DFT results

| crystal | symmetry | system | experiment | method | remark | result |
|---|---|---|---|---|---|---|
| InGa3P4 | P-4m2 | on the lattice of InGa3As4 | - | DFT-HSE06 | - | computed smallest direct gap 1.227 eV |
| ScGaN2 | P3m1 | - | - | DFT-PBEsol | - | cell length a 3.359 angstrom; unit cell dimension c 5.221 angstrom; mass density 4.646 g/cm3; nearest-neighbor distance averaged over all atoms 1.984 angstrom; shortest Ga–neighbor distance in the first coordination shell 1.945 angstrom; longest Ga bond length in the first coordination shell 2.013 angstrom |
| InAlN2 | R3m | +3% biaxial strain in the (0001) plane, other dimensions held | - | PET-OMAD-S+D3(BJ) (machine-learned potential) | - | strain energy per atom 25.44 meV per atom; average of the two in-plane principal stresses (tension taken as positive) 10.04 GPa |
| LiSc₃Zn₈ | Pmmm, #47 | wavelength: 633, thickness: 10 | - | r2SCAN+rVV10, for the best-conducting or the mean polarisation | - | lowest plasmon energy (best-conducting or mean polarization) 14.27 eV |
| Mg₄ScPS₄ | P4₂/m, #84 | - | - | DFT-HSE06 | - | enthalpy of formation -1.6 eV per atom |
| Pa₃NiAs₆ | P4/nmm, #129 | - | - | DFT-r2SCAN | - | V/N 20 Å3/atom |
| Cs2Al2S3I2 | P-43m | - | - | DFT-PBE | - | mass density 2.74 g/cm3; energy relative to the most stable decomposition products 30 meV per atom; atomization energy per atom 3.50 eV per atom |
| NaAu₂P | I4₁/amd, #141 | - | - | r2SCAN+rVV10 | - | computed electronic band gap 0.9 eV |
| SnGeSe4 | P-3m1 | 1 + 1 superlattice | - | PBE+D3 | doubtful: it includes the strain energy of another functional's geometry | enthalpy of formation -0.2 eV per atom |
| mercury sulfide (HgS) | P6₃mc, #186 | - | - | PET-OMAD-S (machine-learned potential) | - | wavenumber of the lowest-lying optical phonon at the Brillouin zone centre (negative if imaginary) 18.29 cm^-1 |
| Hf2CN | P4/mmm | (110) surface, 9.1 Å film | - | DFT-PBE | - | density of states N(E) averaged over approximately EF ± 0.2 eV 0.180 states/eV per atom |
| LiCaAs | Pnma, #62 | - | - | HSE06+D3 | - | computed direct gap Eg^dir 1.62 eV; mass density 3.57 g/cm3; energy relative to the most stable decomposition products -107 meV per atom |
| bismuth tellurobromide (BiTeBr) | P3m1, #156 | - | - | r2SCAN+D4 | - | min. optical phonon freq. 70 cm^-1; max. Gamma-point phonon frequency (incl. LO/TO splitting) 164 cm^-1; total bandwidth of hyperbolic dispersion 51 cm^-1; lowest polar transverse optical phonon frequency ωTO 70 cm^-1 |
| tetragonal platinum(II) sulfide | - | uniaxial strain ε = -0.5% along [001] | unstrained PtS (P42/mmc): volume 18.36 Å³/atom (diffraction) | GFN1-xTB (tight binding) | doubtful: it relaxed to a cell whose proportions differ from the given one's by over 8% | V/N 19 Å3/atom |
| Dy₄Te₃S₄ | C2/m, #12 | - | - | DFT-r2SCAN | - | V/N 28 Å3/atom |
| layered Li₂MnO₃ | - | - | formation enthalpy -1230 kJ/mol (powder, quoted experimental value) | DFT-r2SCAN | - | enthalpy of formation -2.3 eV per atom |